sodium copper titanium selenide Na2Cu2TiSe4 (space group P42/mcm) by r2SCAN+rVV10 -> magnetization M 0.00 μ_B/atom
titanium copper nitride Ti2CuN (space group Cmcm) by r²SCAN -> absorption cross section per unit volume of a small sphere in water from 400 to 700 nm 16 μm²/μm³, absorption cross section per unit volume of a small sphere in water from 700 to 1350 nm 4.9 μm²/μm³
B2S3 (space group Cmc21) by PBEsol -> lowest zone-center optical phonon frequency (negative if imaginary) 154.7 cm⁻¹, one-third of the trace of the high-frequency dielectric tensor 7.548, long-wavelength refractive index n_∞ averaged over polarisation directions 2.747
strontium rhenium oxide Sr3ReO6 (space group P21/c) by r²SCAN -> magnetization 0.079 T, spin polarisation at the Fermi level 100 %
Sc5GeSb2 (space group Pnma) by r²SCAN -> volume 22.3 Å³/atom
francium copper manganese chloride Fr2CuMnCl6 (space group I4/mmm) by r2SCAN+U+rVV10 -> conduction-band effective mass 1.00 m₀
SiO2 (space group Cc), (010) surface, ending in O over Si by r²SCAN -> surface energy 1.96 J m⁻² [experimental value: SiO2 (phase not stated): mean surface energy = 0.307 J/m² (silica)]
potassium lithium aluminum oxide KLi4AlO4 (space group P21/c) by r²SCAN -> energy separation ΔE to the next valence band 0.00 eV
Hg3(AsO4)Br (space group P213) by r²SCAN -> theoretical band gap E_g 2.34 eV
B19 TiPt (space group Pmma) by LDA -> volume 14.8 Å³/atom [experimental value: TiPt (Pm-3m): volume = 16.26 Å³/atom (diffraction)]
scandium indium nitride Sc2In3N5 (space group R3m), neutral indium monovacancy (site 1 of 3), 30-atom supercell, referenced to the pure elements by AM05 (remark: doubtful: it includes the strain energy of another functional's geometry) -> formation enthalpy 6.38 eV
titanium telluride Ti3Te4 (space group C2/m) by r²SCAN -> formation energy per atom -0.86 eV atom⁻¹
Sr2Pt4BiSb3 (space group P-4m2) by r²SCAN -> theoretical band gap E_g 0.00 eV
intermetallic Pd3Cu (space group Pm-3m) by rev-vdW-DF2 -> DOS within ~0.4 eV of E_F 1.001 states/eV per atom
PbBAsO5 (space group P31) by HSE06 -> theoretical band gap E_g 5.27 eV
Sr2Rh2Sn (space group C2/c) by r²SCAN -> interband contribution to ε_2 at 0.5 eV 36, interband contribution to ε_2 at 0.75 eV 30, interband contribution to ε_2 at 1 eV 26, interband contribution to ε_2 at 1.25 eV 24, interband contribution to ε_2 at 1.5 eV 22, interband contribution to ε_2 at 2 eV 18